Computed values

formula  symmetry  case  functional  average volume per atom [Å³ per atom]  expt.
RbZn4P3  P4/mmm  -  r2SCAN+rVV10  20.2  volume 20.74 Å³/atom (200 K, diffraction)
C1 Fe6 Si2  P-62m, #189  no spin  HSE  9.6  -
C2 Mg1 Zr3  P6₃/mmc, #194  -  r²SCAN  17.2  -
Ge1 Li2 Pb1 S2 Se2  C2, #5  -  r²SCAN  22.8  -
Ag1 As4 Pd3 Sr2  P-4m2, #115  -  r²SCAN  20.4  -
C1 Y3  R-3m, #166  at 1 GPa  OFR2  24.6  -
Au1 I4 In1  I-4, #82  -  r2SCAN+rVV10  38.9  -
Sn2SeTe  I41/amd  -  r²SCAN  29.9  -